First-principles data

Q: What does r2SCAN+rVV10 give for Si$_{30}$N$_{39}$H$_{31}$ glass (2.412 g/cc) (remark: a learned potential made the glass)?
A: The vibrational entropy at 300 K is 1.117 k_B per atom and the zero-point energy is 159 meV/atom.

Task: estimate the r2SCAN+rVV10 result for Pd2VTe3 in P21/m.
Answer: energy above hull 115 meV/atom, cohesive energy 3.91 eV/atom, states at Fermi level 0.53 per eV per atom, unenhanced Sommerfeld coefficient 7.44 mJ/(mol K²), density 7.55 g/cm³ and formation energy with spin-orbit coupling -0.347 eV/atom

Experiment gives BaPtP (P213) a Sommerfeld coefficient of 2.7 mJ/(mol K²) (from 2.0 to 3.2 K, from the heat capacity, on a polycrystal).
Q: What does r²SCAN give for cubic BaPtP in P2$_1$3, cubic?
A: The energy above hull is 0.0 meV/atom, the cohesive energy is 4.96 eV/atom, the states at Fermi level is 0.31 per eV per atom, the unenhanced Sommerfeld coefficient is 2.19 mJ/(mol K²), the density is 8.51 g/cm³ and the formation energy with spin-orbit coupling is -1.239 eV/atom.

Task: estimate the r²SCAN result for tetragonal CaMg$_8$Ir$_4$ in I4/mmm, tetragonal.
Answer: energy above hull 36 meV/atom, cohesive energy 3.75 eV/atom, states at Fermi level 0.48 per eV per atom, unenhanced Sommerfeld coefficient 14.6 mJ/(mol K²), density 7.01 g/cm³ and formation energy with spin-orbit coupling -0.345 eV/atom

Task: estimate the r2SCAN+U result for monoclinic NiPdGaF$_6$ in C2/c, monoclinic.
Answer: vibrational entropy (50 K) 22.5 J/(mol K), vibrational entropy (100 K) 68.4 J/(mol K), vibrational entropy (200 K) 155.7 J/(mol K), vibrational entropy (298 K) 225.9 J/(mol K), vibrational entropy (600 K) 369.0 J/(mol K) and vibrational entropy (1000 K) 480.6 J/(mol K)

Task: estimate the r²SCAN result for CrFe3B2 in Fmm2.
Answer: energy above hull 95 meV/atom, cohesive energy 5.15 eV/atom, states at Fermi level 0.56 per eV per atom, unenhanced Sommerfeld coefficient 7.92 mJ/(mol K²) and density 7.27 g/cm³

Task: estimate the r²SCAN result for orthorhombic Ca$_2$Pd$_3$Au$_4$ in Fmmm, orthorhombic.
Answer: energy above hull 0.0 meV/atom, cohesive energy 3.98 eV/atom, states at Fermi level 0.29 per eV per atom, unenhanced Sommerfeld coefficient 6.12 mJ/(mol K²), density 11.58 g/cm³ and formation energy with spin-orbit coupling -0.621 eV/atom

Task: estimate the r²SCAN result for tetragonal SrLa$_2$Ag$_3$ in P4/mmm, tetragonal.
Answer: energy above hull 19 meV/atom, cohesive energy 3.30 eV/atom, states at Fermi level 0.79 per eV per atom, unenhanced Sommerfeld coefficient 11.10 mJ/(mol K²) and density 6.70 g/cm³

Q: What does r²SCAN give for orthorhombic La$_3$SbO$_7$ in Cmcm, orthorhombic?
A: The isochoric heat capacity (50 K) is 45 J/(mol K), the isochoric heat capacity (100 K) is 106 J/(mol K), the isochoric heat capacity (200 K) is 186 J/(mol K), the isochoric heat capacity (298 K) is 223 J/(mol K), the isochoric heat capacity (600 K) is 260 J/(mol K) and the isochoric heat capacity (1000 K) is 268 J/(mol K).

Q: What does PBEsol+DMFT give for rhombohedral Hf$_3$ZrFe$_8$ in R3m, rhombohedral?
A: The electronic heat capacity coefficient γ is 135.6 mJ/(mol K²).

In experiments on MoP (P-6m2), the Sommerfeld coefficient is 2.38 mJ/(mol K²) (from the heat capacity, on a single crystal).
Q: What does PBEsol+DMFT give for WC-type MoP?
A: The electronic heat capacity coefficient γ is 2.016 mJ/(mol K²).

Task: estimate the r²SCAN result for Mg2IrBi in P4/mmm, no. 123.
Answer: energy above hull 95 meV/atom, cohesive energy 3.45 eV/atom, states at Fermi level 0.33 per eV per atom, unenhanced Sommerfeld coefficient 3.12 mJ/(mol K²), density 9.08 g/cm³ and formation energy with spin-orbit coupling -0.216 eV/atom

Q: What does r²SCAN give for Hf6FePt2 in Amm2?
A: The energy above hull is 97 meV/atom, the cohesive energy is 6.53 eV/atom, the states at Fermi level is 0.86 per eV per atom, the unenhanced Sommerfeld coefficient is 18.27 mJ/(mol K²), the density is 14.7 g/cm³ and the formation energy with spin-orbit coupling is -0.517 eV/atom.

Q: What does r²SCAN give for orthorhombic MgRh$_2$Ga$_3$ in Cmmm, orthorhombic?
A: The energy above hull is 74 meV/atom, the cohesive energy is 4.08 eV/atom, the states at Fermi level is 0.29 per eV per atom, the unenhanced Sommerfeld coefficient is 4.14 mJ/(mol K²) and the density is 6.96 g/cm³.

Q: What does PBEsol+DMFT give for orthorhombic Y$_2$NiPdAs$_2$ in Pmc2$_1$, orthorhombic?
A: The electronic heat capacity coefficient γ is 4.056 mJ/(mol K²).

Q: What does r²SCAN give for orthorhombic Ni$_7$Ge$_4$ in Imm2, orthorhombic?
A: The energy above hull is 26 meV/atom, the cohesive energy is 4.61 eV/atom, the states at Fermi level is 0.52 per eV per atom, the unenhanced Sommerfeld coefficient is 13.3 mJ/(mol K²) and the density is 8.80 g/cm³.